DFT results

- LaBi2O4Cl in P4/mmm, +1% biaxial strain in the (001) plane: PBEsol calculated minimum direct band gap 1.353 eV [experimental value: unstrained LaBi2O4Cl (P21/c): band gap = 2.79 eV (powder, optical absorption edge)]
- Sr2ScBiO6 in Fm-3m: HSEsol calculated minimum direct band gap 4.171 eV
- SnPt2S4Se2 in P3m1: r2SCAN+D3(BJ) calculated minimum direct band gap 1.136 eV
- Sn2HfO4 in P42/mbc: HSE06 calculated minimum direct band gap 2.716 eV
- CsSrInI6 in P312: M05 calculated minimum direct band gap 3.672 eV
- stannite Cu₂CdSiTe₄: HSE06 calculated minimum direct band gap 1.313 eV, hole effective mass (harmonic mean over directions) 0.226 m₀
- In2Al3As4Sb in Imm2: DD-r2SCANH calculated minimum direct band gap 1.501 eV
- layered LiNbO₂, -3% uniaxial strain parallel to [11-20]: evGW@r2SCAN calculated minimum direct band gap 2.552 eV
- monoclinic CsNaI₂O₆ in Pm: PBEsol calculated minimum direct band gap 2.450 eV
- Hg4Zn2S3Se3 in P3m1: HISS calculated minimum direct band gap 0.816 eV
- triclinic C₆H₂Ga₂Cl₂O₄ in P-1, +0.8% uniaxial strain parallel to [100]: rVV10 calculated minimum direct band gap 1.038 eV
- monoclinic Mo₂S₂SeTe in Cm, -1% (100) biaxial strain: rVV10 calculated minimum direct band gap 1.195 eV
- Mg2CdGeS4 in Cm, +3% biaxial strain in the (001) plane: rev-vdW-DF2 calculated minimum direct band gap 1.070 eV
- NaS in Cmce, +2.25% shear strain between [100] and [010]: LDA calculated minimum direct band gap 1.715 eV
- hexagonal CdZn₂S₂Se(10-10) in P6₃mc, t_film = 3.4 Å: HSEsol calculated minimum direct band gap 3.202 eV
- rhombohedral Ba₃Sb₂O₈ in R-3m, +2.4% (0001) biaxial strain: DSH calculated minimum direct band gap 6.418 eV
- monoclinic Pb₃Ti₂SnO₉ in Cm: PBEsol calculated minimum direct band gap 2.599 eV
- BaSr3Mg2As4 in Cm, -0.75% uniaxial strain along [001]: HSE06 calculated minimum direct band gap 1.715 eV
- cubic Pb₂ScBiO₆ in Fm-3m: HSE06 calculated minimum direct band gap 3.575 eV, hole effective mass (harmonic mean over directions) 0.640 m₀
- orthorhombic GaS in Pnnm: HSE06 calculated minimum direct band gap 2.921 eV [experimental value: GaS (P63/mmc): smallest direct gap = 2.79 eV (powder, diffuse reflectance)]
- orthorhombic ordered Rb₀.₇₅K₀.₂₅I in Cmmm, (001)-plane biaxial strain: -3%, cell clamped out of plane: WC calculated minimum direct band gap 4.083 eV
- monoclinic C₁₄H₈O₂ in P2₁/c: rev-vdW-DF2 calculated minimum direct band gap 2.108 eV
- rhombohedral HfSHBr in R3m, nanosheet, 1L nanosheet: PBEsol calculated minimum direct band gap 2.431 eV
- trigonal PbCd₂SeTe₂ in P3m1, under 1 GPa: r2SCAN calculated minimum direct band gap 0.799 eV